Computed values

MoCoCaSrO6 (space group I-4) | r²SCAN+rVV10 | DOS within ~0.4 eV of EF: 0.181 states/eV per atom | spin polarization near the Fermi level: -97.19 % | largest atomic spin magnetic moment: 2.672 μB
BiSbTe5 (space group Cm), uniaxially strained by -3% along [010] | PET-MAD-S 1.6+D3(BJ) (machine-learned potential) | lowest zone-center optical phonon frequency (negative if imaginary): 36.93 cm-1
BaGa2Te2Se2 (space group Cccm) | r²SCAN and r²SCAN+rVV10 | ωLO,max: 259 cm-1
Ba2IrAuZn6 (space group Fm-3m) | r2SCAN | shortest Ir–Zn distance: 2.41 Å | shortest Au–Zn distance: 2.49 Å | shortest Ba–Zn distance: 3.47 Å
Mn4GaGe3 (space group R3) | r2SCAN | lattice parameter a: 6.749 Å | lattice parameter c: 8.422 Å | ρ_calc: 7.607 g/cm^3 | average nearest-neighbour interatomic distance: 2.469 Å
OsSc2Ca3 (space group P4/mmm) | PBEsol | C33: 61.55 GPa | C44: 17.83 GPa | Poisson's ratio (Hill): 0.278 | vL (polycrystal): 4.251 km/s | vt (polycrystal): 2.359 km/s | θD from the mean sound velocity: 259.4 K
IrScSrO6 (space group P312) | r2SCAN | shortest Ir–O distance: 1.90 Å | shortest Sc–O distance: 2.09 Å | shortest Sr–O distance: 2.52 Å
BN (space group P-6m2), uniaxially strained by -4.5% along [1-100] | r²SCAN+rVV10 | cell volume per atom: 8.5 Å3/atom; vs experiment: unstrained BN (F-43m): volume = 5.91 Å³/atom (diffraction)
xenotime YPO4 (space group I41/amd) | the Bethe-Salpeter equation (on r²SCAN's bands) | S1 exciton binding energy (BSE): 1.241 eV | first bright exciton energy above S1: 132 meV | offset above S1 of the lowest singlet exciton that is not optically dark: 132 meV | total oscillator strength of the first bright excitonic transition: 6.45 per nm³ | oscillator strength of the first bright exciton along its strongest polarization direction: 9.7 per nm³ | exciton singlet–triplet splitting: 121.2 meV
HgAuCsTe2 (space group Cmme) | r2SCAN | vt (polycrystal): 0.869 km/s | θD from the mean sound velocity: 86.53 K
BaMg2Zn6 (space group Immm) | r2SCAN | unscreened Drude ħω_p: 5.03 eV | smallest eigenvalue of the unscreened plasma frequency tensor: 4.28 eV | energy of the lowest plasmon mode: 10.59 eV | plasmonic figure of merit −ε′/ε″ at 633 nm: 0.53 | αs (opaque sample): 30 % | daylight transmittance of a 10 nm film: 23 %
Ca4Fe (space group Pm-3m) | PBEsol | DOS within ~0.2 eV of EF: 1.113 states/eV per atom | spin polarization near the Fermi level: -37.07 % | isotropic shear modulus μ (Hill approximation): 13.97 GPa | VRH-averaged elastic modulus E: 34.66 GPa | C11: 48.12 GPa | C12: 9.37 GPa
ZnMn4Mo (space group F-43m) | r2SCAN | d ln M/d ln V: 2.45 | bulk modulus: 120 GPa
Ga3Ni12As (space group P4/mmm) | r2SCAN | DOS at the Fermi level: 0.48 per eV per atom
TiCu4Te4 (space group I-42m), hole carriers | r²SCAN with spin–orbit coupling (remark: The undoped crystal's own electrons and holes change the coefficient by 10 μV/K or more up to 10¹⁹ per cm³ at 900 K, and the second set's often at heavier doping and lower temperature too. Those values hang on the gap, and on giving electrons and holes the same relaxation time. r2SCAN usually makes a gap too narrow. HSE06 gives these bands a gap of 1.47 eV) | Seebeck coefficient α for a doping density of 1e+18/cm³ at 600 K: 730 μV K⁻¹ | Seebeck coefficient α for a doping density of 1e+19/cm³ at 600 K: 533 μV K⁻¹ | Seebeck coefficient α for a doping density of 1e+20/cm³ at 600 K: 338 μV K⁻¹ | Seebeck coefficient α for a doping density of 1e+21/cm³ at 600 K: 163 μV K⁻¹
PdCo7 (space group P-6m2), biaxially strained by -0.5% in the (10-10) plane | MEAM (force field) | cell volume per atom: 11.7 Å3/atom